PbSn0.75Ti0.25O3/CaZrO3, strained to LaInO3 (001) / a dielectric-dependent hybrid+SOC (remark: this method failed a lab check: barrier for electrons) / band offset CBM(CaZrO3) − CBM(PbSn0.75Ti0.25O3): 1.759 eV
Pb3HgSe2Te2 (space group Cmmm, no. 65), +2.4% biaxial strain in the (010) plane, other dimensions held / vdW-DF2 / average in-plane stress (tensile positive): 1.954 GPa
knebelite (FeMnSiO4) / r²SCAN+U / effective electron mass in the b direction: 1.1 m_e / effective mass of electrons along the crystallographic c axis: 1.9 m_e / effective mass of electrons along the crystallographic a axis: 3.7 m_e
Y2ZnSi2 (space group P4/mbm) / DFT-r2SCAN / single-crystal elastic constant C11: 110 GPa / single-crystal elastic constant C12: 64.0 GPa / single-crystal elastic constant C13: 69.0 GPa / single-crystal elastic constant C33: 165 GPa / single-crystal elastic constant C44: 92.3 GPa / single-crystal elastic constant C66: 72.2 GPa
K3Pb4Cl12 (space group Im-3) / r²SCAN+rVV10 / total magnetic moment per atom: 0.00 μB per atom
BiAg2KF8 (space group P-1, no. 2) / DFT-r2SCAN / m*_DOS (electrons): 16 m_e / electron effective density of states (Nc) at room temperature: 1.6e+21 cm⁻³ / energy separation to the next conduction band of the same spin: 3.54 eV / hole effective mass mh*: 8.7 m_e / hole density-of-states effective mass: 8.7 m_e / 300 K effective density of valence-band states NV: 6.5e+20 cm⁻³
ErAgCs2Br6 (space group Fm-3m, no. 225) / DFT-r2SCAN (remark: 4f moments left out) / total magnetic moment per atom: 0.00 μB per atom
C6H12N2O8 (space group P21/c) / r²SCAN+rVV10 / V/N: 9.0 Å3/atom [observed: volume 9.44 Å³/atom (300 K, diffraction)]
Li2Fe2NpO6 (space group C2/m) / DFT-HSE06 / magnitude of the largest Fe magnetic moment within atomic spheres: 3.43 Bohr magnetons / magnitude of the largest Np magnetic moment within atomic spheres: 1.21 Bohr magnetons / magnitude of the largest O magnetic moment within atomic spheres: 0.12 Bohr magnetons
wurtzite BeO, electrons / r²SCAN+SOC / largest ratio of power factor to scattering time at room temperature: 3.2 ×10¹⁰ W/(m K² s) / largest ratio of power factor to scattering time at 600 K: 8.8 ×10¹⁰ W/(m K² s) / largest ratio of power factor to scattering time at 900 K: 16 ×10¹⁰ W/(m K² s)
Ag4Al (space group P213) / DFT-r2SCAN / ε2^inter(0.5 eV): 136 / ε2^inter(0.75 eV): 66 / ε2^inter(1 eV): 70 / ε2^inter(1.25 eV): 40 / ε2^inter(1.5 eV): 33 / ε2^inter(2 eV): 22
NiSrSi (space group P213, no. 198) / DFT-r2SCAN / mean atoms-in-molecules (AIM) charge on Sr: 1.33 e / mean atoms-in-molecules (AIM) charge on Ni: -0.95 e / mean atoms-in-molecules (AIM) charge on Si: -0.39 e
AlRhTi2 (space group F-43m, no. 216) / DFT-r2SCAN / total magnetic moment per atom: 0.52 μB per atom
Ta5W4Pt (space group P4/mmm) / DFT-r2SCAN / absorption cross section per unit volume of a small sphere in water from 400 to 700 nm: 13 μm²/μm³ / absorption cross section per unit volume of a small sphere in water from 700 to 1350 nm: 3.8 μm²/μm³
AgF3 (space group Pnma) / DFT-r2SCAN / root-mean-square displacement of Ag along one axis at 0 K: 0.035 Å / root-mean-square displacement of F along one axis at 0 K: 0.072 Å
VGaO4 (space group Pnc2, no. 30) / DFT-r2SCAN (remark: without LO-TO splitting) / maximum zone-center phonon frequency (no LO-TO splitting): 887 cm-1
Ag(100) (Fm-3m) deposited on Ca2PI(10-14) (R-3m), lattice match 2 / r²SCAN+rVV10 with HSE06 band edges (remark: this method failed a lab check: a barrier's change between two metals on one substrate) / electron injection barrier: 1.01 eV / hole injection barrier: 1.31 eV
Zn5S3SeTe (space group R3m) / DFT-HSE06 / V/N: 22.3 Å3/atom
Mg4Sb2O (space group I4/mmm, no. 139) / DFT-HSE06 / theoretical min. direct gap: 1.388 eV
NiCsC2N2Cl (space group I4/mmm, no. 139) / PBEsol+SOC / maximum local spin moment: 1.473 Bohr magnetons / highest atom-resolved orbital moment mL in absolute value: 0.105 Bohr magnetons
chalcopyrite CdGeP2, aluminum-for-germanium substitution, in the growth that favours it most / r²SCAN with HSE06 band edges / E_form (EF at midgap): 0.10 eV
Pt2LaBa (space group R-3m, no. 166) / DFT-r2SCAN / absorption cross section per unit volume of a small sphere in water from 400 to 700 nm: 13 μm²/μm³ / absorption cross section per unit volume of a small sphere in water from 700 to 1350 nm: 8.3 μm²/μm³
2H-WSe2 (space group P63/mmc, no. 194), tungsten divacancy / DFT-r2SCAN (remark: the host may rearrange around v_W–v_W(-1)) / complex binding energy (energy cost of separating the pair) for (V(W)-V(W)) (q = -1) formed from V(W) (q = -1) + V(W) (q = 0): 2.22 eV
Ga2SiTe (space group I-42d, no. 122) / r²SCAN+SOC (remark: The undoped crystal's own electrons and holes change the coefficient by 10 μV/K or more up to 10¹⁸ per cm³ at 900 K, and the second set's often at heavier doping and lower temperature too. Those values hang on the gap, and on giving electrons and holes the same relaxation time. r2SCAN usually makes a gap too narrow. HSE06 gives these bands a gap of 1.28 eV) / thermoelectric power of the undoped crystal parallel to the a axis at 600 K: -180 μV K⁻¹ / thermoelectric power of the undoped crystal parallel to the a axis at 900 K: -150 μV K⁻¹ / thermopower S (undoped, c direction, 600 K): 36 μV K⁻¹ / thermopower S (undoped, c direction, 900 K): -29 μV K⁻¹
(001)-oriented TiZrAs surface (space group I4/mmm, no. 139) / DFT-r2SCAN / surface energy per unit area: 1.89 J m⁻²
plumboselite (Pb3O5Se) (space group Cmc21, no. 36) / r²SCAN+rVV10 / electron effective mass parallel to the layers: 1.1 m_e / m*_DOS (electrons): 2.4 m_e / electron effective density of states (Nc) at room temperature: 9.3e+19 cm⁻³ / energy offset of the second conduction band from the first: 0.01 eV / hole effective mass mh*: 2.0 m_e / effective hole mass in the layer plane: 4.0 m_e
Lu2Sn2O7(110) (Fd-3m) deposited on Ge(110) (Fd-3m) / r²SCAN+rVV10 with HSE06 band edges / band offset VBM(Lu2Sn2O7) − VBM(Ge): -3.44 eV / band offset CBM(Lu2Sn2O7) − CBM(Ge): 0.34 eV
Zr3PbBa2O9 (space group C2, no. 5) / DFT-r2SCAN / V/N: 14.8 Å3/atom
Mg3In2S6 (space group R3) / r²SCAN+rVV10 shifted to the HSE06 gap / long-wavelength index of refraction: 2.14 / optical permittivity ε_opt: 4.57 / RI at 589 nm: 2.23 / birefringence Δn at long wavelengths: 0.017 / birefringence (λ = 589 nm): 0.021 / E_onset (direct absorption, α = 1/μm): 3.18 eV
CsAgRu2O8 (space group R-3) / DFT-r2SCAN / bulk resistivity times mean free path along the axis where the product is largest: 127 ×10⁻¹⁶ Ω m² / current spin polarisation P: 100 %
RbAg(HF2)2 (space group I222) / DFT-r2SCAN / hole mass along the a-axis: 10 m_e / hole effective mass along c: 13 m_e / hole effective mass along b: 21 m_e
Y3Mg2Ni2 (space group Cmmm) / DFT-r2SCAN / modulus of the nickel nuclear quadrupole coupling e²Qq/h: 13.9 MHz / max. NQR freq. (Ni): 7.20 MHz